Calculated properties

ZrTa4C5 (R-3m, No. 166) / PBE / average DOS within approximately ±0.4 eV of the Fermi level 0.292 states/eV per atom
NaBF4 (Pnma) / r2SCAN / magnetic moment 0.0 μ_B/atom
Ba2BeSi3 (Imm2, No. 44) / r2SCAN+rVV10 / formation energy from the elements -0.4 eV per atom
Co2O(PO4) (P4_122, No. 91) / r2SCAN / magnetic moment 0.0 μ_B/atom
CsAl2S3Br (C2) / HSE06 / calculated band-gap energy 4.8 eV
InGaO3 (R-3, No. 148), biaxial ε∥ = -1.6%, (0001) plane / PBEsol / hole effective mass mh* harmonically averaged over directions 1.447 m0 / energy difference ΔE with respect to the unstrained lattice 7.189 meV atom⁻¹ / mean biaxial stress (tension positive) -6.254 GPa
ZrCO4 (I4_1/amd, No. 141) / PBEsol / cell volume per atom 9 A^3/atom
TlBiS2 (R-3m) / PBEsol / bulk elastic modulus 48 GPa; vs experimental value: bulk modulus 37.6 GPa
Sr2ZnN2 (I4/mmm) / PBEsol / lattice parameter along the a axis 3.818 angstrom / c-axis length 12.69 angstrom / calculated density 4.824 g/cm³ / ⟨dNN⟩ 2.098 angstrom; vs experimental value: a = 3.857, c = 12.935 Å (diffraction)
γ-TeO2 / r2SCAN+rVV10 / calculated density 5.55 g/cm³ / cohesion energy 3.84 eV per atom; vs experimental value: TeO2 (P41212): cohesive energy 3.57 eV per atom (heats of formation); TeO2 (paratellurite, P41212): density 6 g/cm³ (293 K)
Lu3CSb (Pm-3m, No. 221) / r2SCAN / calculated band-gap energy 0.0 eV
LaAlH6 (R-3m) / r2SCAN / magnetic moment 0.0 μ_B/atom
ordered Mg0.5Zn0.5Se (P3m1, No. 156) / PBE / hole effective mass mh* harmonically averaged over directions 0.354 m0
ReO2I2 (I4/mmm) / r2SCAN+rVV10 / cell volume per atom 23 A^3/atom
cubic Li3Bi / PBEsol / calculated minimum vertical band gap 1.115 eV
HfPd2In (Fm-3m) / PET-OMAD-S (machine-learned potential) / cell volume per atom 17 A^3/atom